Calculated properties

r2SCAN meta-GGA run on MgS in P63mc, for T = 600 K finished: a-axis κ_ph within one 100 nm crystallite = 9.6 W m⁻¹ K⁻¹, b-axis lattice thermal conductivity of a single 100 nm grain = 9.6 W m⁻¹ K⁻¹, intragrain lattice thermal conductivity along c for a grain size of 100 nm = 6.8 W m⁻¹ K⁻¹
DFT (PBEsol) run on HfCo2NiSi5 in P3m1, uniaxial strain ∥ [0001]: +1.6% finished: electronic density of states near the Fermi level (within about 0.2 eV) = 0.388 states/eV per atom, strain energy per atom = 1.619 meV per atom, uniaxial tensile stress (negative in compression) = 2.727 GPa
MEAM (force field) run on Pb in Im-3m finished: V/N = 27.7 Å^3/atom; vs observed: Pb (Fm-3m): volume = 30.32 Å³/atom (diffraction)
r²SCAN+rVV10 run on TlSrSCl in R3m finished: Sr–S nearest-neighbor distance = 2.93 Å, Sr–Cl nearest-neighbor distance = 2.94 Å, Tl–S nearest-neighbor distance = 3.03 Å
r2SCAN meta-GGA run on YRh4In6 in I-42m finished: V_zz at the Y nucleus = 7.19 ×10²¹ V/m², quadrupole asymmetry parameter for yttrium = 0.00, V_zz at the Rh nucleus = 6.92 ×10²¹ V/m², quadrupole asymmetry parameter for rhodium = 0.14
MACE-MPA-0 (machine-learned potential) run on Hg4PbSe4Te in Imm2 finished: V/N = 34.2 Å^3/atom
HSE06 hybrid DFT run on α-Al2O3 in R-3c, Si-C pair (SiAl–CO) (remark: C_O–Si_Al(+5) has rearranged away from the named sites; C_O–Si_Al(+5) may not be converged; the host may rearrange around C_O–Si_Al(+5)) finished: metastable transition level (5+/4+) above E_v = 1.65 eV, metastable transition level (5+/4+) below E_c = 6.46 eV
r2SCAN meta-GGA run on La3Mg2Ag3In in Amm2 finished: interband ε_2 at 0.5 eV = 75, interband ε_2 at 0.75 eV = 48, interband ε_2 at 1 eV = 36, interband ε_2 at 1.25 eV = 27, interband ε_2 at 1.5 eV = 24, interband ε_2 at 2 eV = 18
r2SCAN meta-GGA run on D019 MoIr3, (10-11) facet, terminated by MoIr over 2 Ir finished: WF = 4.61 eV
r2SCAN meta-GGA run on Ti2VAl3 in Cmmm, (001) surface, ending in Ti2V over 3 Al and, on the other side, ending in 3 Al over Ti2V finished: mean E_surf = 2.34 J m⁻², average tensile surface stress (τ_11 + τ_22)/2 = 1.0 N/m
HSE06 hybrid DFT run on NiIn2TiO6 in R3 finished: magnitude of the largest Ni magnetic moment within atomic spheres = 1.71 μB
r2SCAN meta-GGA run on Ni6Rh2Zn in C2/m finished: modulus of elasticity in shear = 91.3 GPa, E = 240 GPa, Poisson's ratio = 0.31, crystal density = 9.89 g/cm^3, inverse volume compressibility = 212 GPa, A^U = 0.87
HSE06+D3 run on monoclinic CrCl3 (remark: D3 may have made this false) finished: heat of formation = -1.57 eV atom⁻¹; vs observed: formation enthalpy = -570.3 kJ/mol (monoclinic, 298 K)
r2SCAN meta-GGA run on Hf2TiNi3 in Pmmn finished: Hf 5d partial density of states at the Fermi level per eV per Hf atom = 0.73, Ti 3d partial density of states at the Fermi level per eV per Ti atom = 0.81, Ni 3d partial density of states at the Fermi level per eV per Ni atom = 0.32
DFT (PBEsol) run on Cs2PdH6 in Fm-3m, under 3 GPa pressure finished: wavenumber of the lowest-lying optical phonon at the Brillouin zone centre (negative if imaginary) = 71.63 1/cm, average high-frequency dielectric constant = 3.217, static refractive index n(0) averaged over directions = 1.794, linear birefringence (e-ray index minus o-ray index) = 0.000
r²SCAN+rVV10 shifted to the HSE06 gap run on RbAuGeSe3 in C2/m finished: n (λ = 589 nm, E at 12° to a) = 2.42, 589 nm refractive index for polarization 31° off the c-axis = 2.66, refractive index n_b at 589 nm = 2.76